DFT results

## AlInHf2 (P4/mmm)
r2SCAN meta-GGA results
atomic volume: 20.0 Å3/atom

## tricalcium magnesium disilicate (C2/c)
r2SCAN meta-GGA results
energy above the hull (EAH): 18 meV per atom
cohesive energy: 6.11 eV atom⁻¹
density ρ: 3.33 g/cm^3
experiment: Ca3MgSi2O8 (merwinite, P21/c): density 3.33 g/cm³

## T-yttrium orthotantalate (I41/a)
r2SCAN meta-GGA results
energy above the hull (EAH): 15 meV per atom
cohesive energy: 7.45 eV atom⁻¹
density ρ: 7.49 g/cm^3
formation energy per atom including spin-orbit coupling: -3.545 eV atom⁻¹
experiment: YTaO4 (M' monoclinic, P2/c): formation enthalpy -2067 kJ/mol (powder, 298 K, oxide melt solution calorimetry with literature oxide enthalpies); YTaO4 (phase not stated): density 7.5 g/cm³ (Nb-activated phosphor)

## Fe4Hf2ScSi4 (C2/m)
r2SCAN meta-GGA results
DOS(EF) (with SOC): 0.22 per eV per atom
cohesive energy including spin-orbit coupling: 5.43 eV atom⁻¹

## Cu15Si4(100)/Ba2ZrS4(001) interface
r²SCAN+rVV10 results
d_min (film–substrate): 2.22 angstrom
interface dipole barrier: 1.58 eV

## AuNiLa2 (Pmc21)
r2SCAN meta-GGA results
bulk modulus K: 67 GPa

## SrYAlS4 (P21/m)
r2SCAN meta-GGA results
EFG Vzz (Al): 0.91 ×10²¹ V/m²
Al-site field-gradient asymmetry parameter: 0.63
Al quadrupolar coupling magnitude: 3.23 MHz
highest ν_NQR(Al): 0.909 MHz

## HfLa2MgO6 (R-3)
TPSS results
atomic volume: 13.1 Å3/atom

## Ge2PbCl7F (Cm)
r2SCAN meta-GGA results
remark: doubtful: it includes the strain energy of another functional's geometry
heat of formation: -1.21 eV atom⁻¹

## CeLi2KBr6 (R3)
r²SCAN+U results
energy above the hull (EAH): 45 meV per atom
density ρ: 3.66 g/cm^3

## Sr3CoC3N3 (P63/m)
r2SCAN meta-GGA results
stiffness coefficient c11: 114 GPa
stiffness coefficient c12: 68.0 GPa
stiffness coefficient c13: 23.9 GPa
stiffness coefficient c33: 139 GPa
stiffness coefficient c44: 21.8 GPa

## Au2Rb2SeTe (Amm2), (010) surface, t_film = 10.5 Å
HSE06 hybrid DFT results
remark: doubtful: the cells may differ in a second way, such as a distortion that only some of them made, so their differences needn't come from the stated change
surface EA: 2.23 eV

## rutile titania, migration of the P interstitial, charge state +5
RPA+ on HSE06's orbitals results
remark: In r2SCAN a form with the displaced host atom further from the guest, or the host further rearranged, lies up to 0.5 eV below the lowest compact form; this method missed its lab check
migration barrier along [0 0 1]: 0.64 eV

## Sc6CuS4 (Cmcm)
r2SCAN meta-GGA results
abs. cross section per particle volume (small sphere in water, 400–700 nm): 31 μm²/μm³
abs. cross section per particle volume (small sphere in water, 700–1350 nm): 7.0 μm²/μm³

## ThBaBr6 (Pmma), temp. 300 K
r²SCAN+rVV10 results
lattice thermal conductivity κL: 0.94 W/mK
kL (no isotope scattering): 0.94 W/mK
lattice thermal conductivity of a polycrystal with 100 nm grains: 0.75 W/mK
lattice thermal diffusivity (D_lat): 0.73 mm²/s
CV per unit volume: 1.30 MJ/(m³ K)
anharmonic phonon line width in % of frequency (heat-capacity-weighted average): 4.2

## Ir2W3Ta (Cmmm)
r2SCAN meta-GGA results
density ρ: 19.74 g/cm^3
average nearest-neighbor distance ⟨dNN⟩: 2.724 angstrom
a-axis length: 3.916 angstrom
length of lattice vector b: 3.920 angstrom
cell parameter along the c axis: 12.24 angstrom
average of the 14 shortest interatomic distances from the Ir site: 2.933 angstrom

## Pa2H2SeS (P-3m1)
r2SCAN meta-GGA results
Pa–H nearest-neighbor distance: 2.22 angstrom
Pa–S nearest-neighbor distance: 2.85 angstrom
H–Se nearest-neighbor distance: 2.97 angstrom

## Sr3Cs4Br10 (I4/mmm)
r²SCAN+rVV10 results
mean Bader charge on cesium atoms: 0.88 e
mean Bader charge on strontium atoms: 1.57 e
mean Bader charge on bromine atoms: -0.82 e

## Pnnm Zr2Se(110) on Pm-3m Ni3Ge(110)
r²SCAN+rVV10 results
work per unit area to separate the interface into two free surfaces: 4.32 J/m2
d_min (film–substrate): 2.41 angstrom
Φ(film) − Φ(substrate): -0.79 eV

## Al6Sr2O11 (Pnnm), O vacancy defect (Vac_O), 8h site at (0.15, 0.95, 0.16)
r²SCAN with HSE06 band edges results
remark: further charges may be stable
zero-phonon transition energy for hole capture by the q = +1 defect: 3.14 eV
dFC (hole capture, initial charge state +1): 1.74 eV
average vibrational quantum for hole capture by a center of charge +1: 57 meV
classical barrier for nonradiative hole capture in charge state +1: 0.28 eV
emission maximum assuming radiative hole capture by a center of charge +1: 1.41 eV
photoluminescence linewidth at 300 K for recombination of a valence-band hole with the defect in charge state +1: 0.83 eV

## C11H13NO3 (P-1)
r²SCAN+rVV10 results
density-of-states mass of conduction electrons: 4.7 m₀
conduction-band effective DOS at 300 K: 2.6e+20 per cm³
energy separation to the next conduction band: 0.04 eV
hole effective mass: 11 m₀
density-of-states mass md* for holes: 11 m₀
valence-band effective DOS at 300 K: 8.6e+20 per cm³

## Co(VO)2(PO4)2 (P21/c), at 300 K
r²SCAN+U results
frequency at 50% cumulative lattice thermal conductivity for 100 nm grains: 82 1/cm
frequency at 90% cumulative lattice thermal conductivity for 100 nm grains: 324 1/cm

## AlMn8Zr2Hf (P3m1), (11-20) surface
r2SCAN meta-GGA results
γ_surf: 1.84 J/m2

## KSi2P3 (C2/c), interstitial P
r²SCAN with HSE06 band edges results
zero-phonon transition energy for hole capture by the q = 0 defect: 1.48 eV
dFC (hole capture, initial charge state 0): 1.08 eV

## Ag2SrSe2 (P-3m1)
r2SCAN meta-GGA results
calculated VBM–CBM gap: 1.00 eV

## wurtzite-stannite HgCu2GeS4 (Pmn21), (110) surface, HgS-terminated, with CuS beneath, from the bulk band edges
r2SCAN meta-GGA results
surface ionization energy: 4.92 eV

## Ni12Y2As7 (P-6)
r2SCAN meta-GGA results
Ni–As nearest-neighbor distance: 2.25 angstrom
Y–As nearest-neighbor distance: 2.96 angstrom

## MgGd (P4/mmm)
r2SCAN meta-GGA results
largest on-site spin moment (sphere-integrated): 7.53 μ_B

## Ni2RhPd (I4/mmm)
r2SCAN meta-GGA results
ε2^inter(0.5 eV): 107
ε2^inter(0.75 eV): 57
ε2^inter(1 eV): 47
ε2^inter(1.25 eV): 42
ε2^inter(1.5 eV): 39
ε2^inter(2 eV): 25

## Ca2Sr3Ba6 (C2/m)
r2SCAN meta-GGA results
cohesive energy: 1.94 eV atom⁻¹
density ρ: 2.92 g/cm^3

## In2AuNa3 (Fd-3m)
r2SCAN meta-GGA results
bulk modulus K: 30 GPa

## bismuth(III) arsenate (I41/amd), Ge at the As position (Ge_As)
the study of a defect (r²SCAN, against HSE06's band edges, with one trapped carrier's self-interaction removed) results
formation energy of the defect with the Fermi level at mid-gap, under growth conditions that favour it: 0.19 eV